| crystal | space group | case | observed | method | remark | result |
|---|---|---|---|---|---|---|
| MgZn4SSe4 | R3m, rhombohedral | - | - | r2SCAN meta-GGA | - | V/N 22.7 Å³/atom |
| BaPtS3 | P6_3/mmc, hexagonal | - | - | r2SCAN meta-GGA | - | basal-plane hole effective mass 1.1 m_e; hole eff. mass (c direction) 2.1 m_e |
| TiNi4Rh | F-43m, cubic | - | - | r2SCAN meta-GGA | - | net magnetization 0.32 μB/atom |
| Bi6SeO12 | R-3, rhombohedral | lead incorporated on the bismuth sublattice (PbBi) | - | HSE06 hybrid DFT | - | (+/-) transition level above the valence band 1.05 eV; (+/-) transition level below the conduction band 1.98 eV |
| TaAgS2 | P63/mmc | - | - | HISS+SOC | - | calculated E_gap 0.00 eV |
| Li2FeO3 | C2/m, monoclinic | - | - | r2SCAN+U | - | net magnetization 0.00 μB/atom |
| Yb (111) [Fm-3m] contact on YF3 (101) [Pnma] | - | - | - | r2SCAN+rVV10 with HSE06 band edges | this method failed a lab check: a barrier's change between two metals on one substrate | n-type Schottky barrier 1.99 eV; p-type Schottky barrier 8.32 eV |
| Mg2FeH6 | Fm-3m, cubic | external pressure of 10 GPa | Mg2FeH6 (Fm-3m): bulk modulus = 75.4 GPa (powder, high-pressure synchrotron X-ray diffraction) | DFT (PBEsol) | - | incompressibility 122 GPa |
| Ta2Nb3Mo4 | P-3m1, trigonal | - | - | r2SCAN meta-GGA | - | imaginary part of the interband dielectric function at 0.5 eV 95; imaginary part of the interband dielectric function at 0.75 eV 41; imaginary part of the interband dielectric function at 1 eV 33; imaginary part of the interband dielectric function at 1.25 eV 29; imaginary part of the interband dielectric function at 1.5 eV 25; imaginary part of the interband dielectric function at 2 eV 25 |
| (100)-oriented ScAu3 surface | Pmmn, orthorhombic | 7.2 Å thick film | - | TASK | - | calculated E_gap 0.00 eV |
| In3Ga2AlP6 | Pm | - | - | rSCAN | - | hole effective mass (harmonic mean over directions) 0.254 m_e |
| YAgTe2 | C2, monoclinic | - | - | r2SCAN+rVV10 | - | calculated E_gap 0.70 eV |
| MnNi7 | Im-3m, cubic | lattice parameters set to MnFe7 values | - | HSE06 hybrid DFT | - | DOS near EF (about ±0.2 eV) 0.336 states/eV per atom; spin polarization P close to the Fermi level -33.97 %; largest atomic spin magnetic moment 4.259 Bohr magnetons |
| ScSI | Pmmn, orthorhombic | - | - | r2SCAN+rVV10 | - | formation energy from the elements -1.88 eV per atom |
| (001)-oriented stannite-type Cu2CoSiS4 surface | - | a half layer of Cu termination above 2 S, from the bulk band edges | - | HSE06 hybrid DFT | - | surface electron affinity (EA) 3.46 eV |
| Ag2AlSbTe4 | I-4 | - | - | r2SCAN+rVV10 | - | valence-band separation Ev1 − Ev2 0.79 eV |